Formula & Space group & Functional & Result & experiment \\
\hline
orthorhombic MgSrH$_4$ & Cmc2$_1$ & r²SCAN & optical dielectric constant 3.80; min. optical phonon freq. (Γ point) 83 cm^-1; highest Γ-point phonon frequency including LO–TO splitting 1448 cm^-1; average frequency ω$_{avg}$ of the polar lattice vibrations 156 cm^-1 & - \\
monoclinic Ta$_2$CaTl$_2$O$_7$ & C2/m & r²SCAN+rVV10 & calculated density 8.73 g/cc; E$_{compound}$ − E$_{competing}$ phases 20 meV/atom; cohesive energy E$_c$ 6.29 eV/atom & - \\
monoclinic Be$_2$Li$_3$B$_4$ & C2/m & GGA-PBE & calculated density 1.55 g/cc; E$_{compound}$ − E$_{competing}$ phases 51 meV/atom; cohesive energy E$_c$ 4.25 eV/atom; DOS(E$_F$) 0.14 per eV per atom & - \\
orthorhombic Zn$_2$Ca & Imma & r²SCAN & calculated density 4.59 g/cc; cohesive energy E$_c$ 1.99 eV/atom; DOS(E$_F$) 0.46 per eV per atom & - \\
monoclinic Nb$_6$O$_{12}$I$_7$ & C2/m & r²SCAN & ΔH$_f$ -2.10 eV/atom & - \\
Zn3CdO4 & Pm-3m & PET-OMAD-S (machine-learned potential) & B$_0$ 173 GPa & - \\
MnTe2 & I41/amd & r²SCAN & volume 28.2 Å3/atom & MnTe2 (Pa-3): volume 27.89 Å³/atom (diffraction) \\
tetragonal WCu$_2$Se$_4$ & I-42m & r²SCAN & m*$_{DOS}$,e 3.627 mₑ; electron effective mass in the lightest direction 1.527 mₑ; maximum directional electron effective mass 8.958 mₑ; vertical energy gap from the conduction band edge to the next band up 0.48 eV; hole density-of-states effective mass 2.709 mₑ; minimum eigenvalue of the hole effective-mass tensor 0.606 mₑ & - \\
trigonal AuTi$_2$B$_3$ & P-3m1 & r²SCAN & ΔH$_f$ -0.90 eV/atom & - \\
monoclinic TlPtY$_2$ & P2$_1$/m & r²SCAN & net magnetization 0.00 μB/atom & - \\
antifluorite Na$_2$Se & - & PBE+D3(BJ) & m$_e$* 0.23 mₑ & - \\
Li2FeO3 & P-1 & PBEsol+DMFT at 600 K, paramagnetic & maximum instantaneous local moment along a single axis (DMFT) 3.92 Bohr magnetons; maximum persistent local magnetic moment along one axis in the paramagnetic state (DMFT) 3.8 Bohr magnetons & - \\
tetragonal Ni$_4$Co$_4$Fe$_4$Y & I4/mmm & r²SCAN & calculated band-gap energy 0.00 eV & - \\
L11 CuNi & - & GGA-PBEsol & average DOS within approximately ±0.2 eV of the Fermi level 0.852 states/eV per atom; ⟨v$_F$⟩ 3.478 10⁵ m/s; G$_{VRH}$ 82.78 GPa; polycrystalline Young's modulus (Hill) 218.1 GPa; C11 345.2 GPa; C12 138.5 GPa & Cu0.5Ni0.5 (alloy, Fm-3m): Young's modulus 200 GPa (film, homogeneous annealed foil, (111) texture, in-plane, microtensile test) \\
monoclinic Sr$_2$BN$_5$ & P2/m & HSE & calculated band-gap energy 1.79 eV & - \\
tetragonal Al$_8$Ce & I4/mmm & r²SCAN & calculated density 3.56 g/cc; E$_{compound}$ − E$_{competing}$ phases 69 meV/atom; cohesive energy E$_c$ 3.77 eV/atom; DOS(E$_F$) 0.70 per eV per atom & - \\